Simulation summary

formula, symmetry, theory, result, experiment
tetragonal SrZrO3, I4/mcm, DFT (r2SCAN), field gradient Vzz (Sr) -7.37 ×10²¹ V/m²; field gradient's asymmetry (Sr) 0.00; quadrupole coupling size (Sr) 54.4 MHz; highest NQR line (Sr) 9.06 MHz; field gradient Vzz (Zr) -0.099 ×10²¹ V/m²; field gradient's asymmetry (Zr) 0.00, "SrZrO3 (Pnma): field gradient asymmetry 0.62 (for Sr, by nuclear magnetic resonance), quadrupole coupling 31.2 MHz (for Sr, for ⁸⁷Sr, by nuclear magnetic resonance)"
K2GeCl4F2, C2/m, DFT (r2SCAN), field gradient Vzz (K) -0.86 ×10²¹ V/m²; field gradient's asymmetry (K) 0.76; quadrupole coupling size (K) 1.25 MHz; highest NQR line (K) 0.684 MHz; field gradient Vzz (Ge) -4.98 ×10²¹ V/m²; field gradient's asymmetry (Ge) 0.01, -
MoWNb, I4mm, DFT (r2SCAN), field gradient Vzz (Nb) 0.67 ×10²¹ V/m²; field gradient's asymmetry (Nb) 0.00; quadrupole coupling size (Nb) 5.16 MHz; highest NQR line (Nb) 0.861 MHz; field gradient Vzz (W) -1.07 ×10²¹ V/m²; field gradient's asymmetry (W) 0.00, -
TiTl2I4Cl2, C2/m, r2SCAN+rVV10, field gradient Vzz (I) 24.8 ×10²¹ V/m²; field gradient's asymmetry (I) 0.33; quadrupole coupling size (I) 413 MHz; highest NQR line (I) 121 MHz; field gradient Vzz (Cl) 4.99 ×10²¹ V/m²; field gradient's asymmetry (Cl) 0.22, -
ZnScInSe3, P21/m, r2SCAN+rVV10, field gradient Vzz (Zn) -2.15 ×10²¹ V/m²; field gradient's asymmetry (Zn) 0.74; quadrupole coupling size (Zn) 6.34 MHz; highest NQR line (Zn) 1.75 MHz; field gradient Vzz (Sc) 0.87 ×10²¹ V/m²; field gradient's asymmetry (Sc) 0.03, -
AgCa2SbS4, Fmm2, DFT (r2SCAN), field gradient Vzz (Ag) -4.07 ×10²¹ V/m²; field gradient's asymmetry (Ag) 0.01; field gradient Vzz (Ca) 0.71 ×10²¹ V/m²; field gradient's asymmetry (Ca) 0.02; quadrupole coupling size (Ca) 0.699 MHz; highest NQR line (Ca) 0.150 MHz, -
MgBaGe2, Pnma, DFT (r2SCAN), field gradient Vzz (Ba) 4.66 ×10²¹ V/m²; field gradient's asymmetry (Ba) 0.60; quadrupole coupling size (Ba) 26.6 MHz; highest NQR line (Ba) 14.1 MHz; field gradient Vzz (Mg) -0.93 ×10²¹ V/m²; field gradient's asymmetry (Mg) 0.45, -
Rh5V, Cmmm, DFT (r2SCAN), field gradient Vzz (V) 1.09 ×10²¹ V/m²; field gradient's asymmetry (V) 0.67; quadrupole coupling size (V) 1.37 MHz; highest NQR line (V) 0.279 MHz, -
CrYGeO5, Pbam, r2SCAN+U, field gradient Vzz (Ge) 3.21 ×10²¹ V/m²; field gradient's asymmetry (Ge) 0.04; quadrupole coupling size (Ge) 15.2 MHz; highest NQR line (Ge) 2.54 MHz, -
BiSr4SbO, I4mm, r2SCAN+rVV10, field gradient Vzz (Bi) -5.95 ×10²¹ V/m²; field gradient's asymmetry (Bi) 0.00; quadrupole coupling size (Bi) 60.7 MHz; highest NQR line (Bi) 10.1 MHz; field gradient Vzz (Sb) -2.92 ×10²¹ V/m²; field gradient's asymmetry (Sb) 0.00, -
AuGa2Te4, P-42m, r2SCAN+rVV10, field gradient Vzz (Ga) 1.40 ×10²¹ V/m²; field gradient's asymmetry (Ga) 0.21; quadrupole coupling size (Ga) 5.78 MHz; highest NQR line (Ga) 2.91 MHz; field gradient Vzz (Te) -16.6 ×10²¹ V/m²; field gradient's asymmetry (Te) 0.57, -
Pt2ZrCaAs2, P63/mmc, DFT (r2SCAN), field gradient Vzz (Ca) 0.47 ×10²¹ V/m²; field gradient's asymmetry (Ca) 0.00; quadrupole coupling size (Ca) 0.466 MHz; highest NQR line (Ca) 0.100 MHz; field gradient Vzz (Zr) 3.15 ×10²¹ V/m²; field gradient's asymmetry (Zr) 0.00, -
Hf6ON, P-31c, DFT (r2SCAN), field gradient Vzz (Hf) -13.4 ×10²¹ V/m²; field gradient's asymmetry (Hf) 0.32; quadrupole coupling size (Hf) 1094 MHz; highest NQR line (Hf) 232 MHz; field gradient Vzz (O) -0.16 ×10²¹ V/m²; field gradient's asymmetry (O) 0.00, -
LaInBr, R-3m, r2SCAN+rVV10, field gradient Vzz (La) 5.46 ×10²¹ V/m²; field gradient's asymmetry (La) 0.00; quadrupole coupling size (La) 27.2 MHz; highest NQR line (La) 5.83 MHz; field gradient Vzz (In) -2.87 ×10²¹ V/m²; field gradient's asymmetry (In) 0.00, -
AlZnIr2Y2, Ibam, DFT (r2SCAN), field gradient Vzz (Y) 2.59 ×10²¹ V/m²; field gradient's asymmetry (Y) 0.09; field gradient Vzz (Zn) 2.14 ×10²¹ V/m²; field gradient's asymmetry (Zn) 0.99; quadrupole coupling size (Zn) 6.31 MHz; highest NQR line (Zn) 1.67 MHz, -
KTlB2H8, R-3m, DFT (r2SCAN), field gradient Vzz (K) -0.134 ×10²¹ V/m²; field gradient's asymmetry (K) 0.00; quadrupole coupling size (K) 0.195 MHz; highest NQR line (K) 0.098 MHz; field gradient Vzz (Tl) 2.03 ×10²¹ V/m²; field gradient's asymmetry (Tl) 0.00, -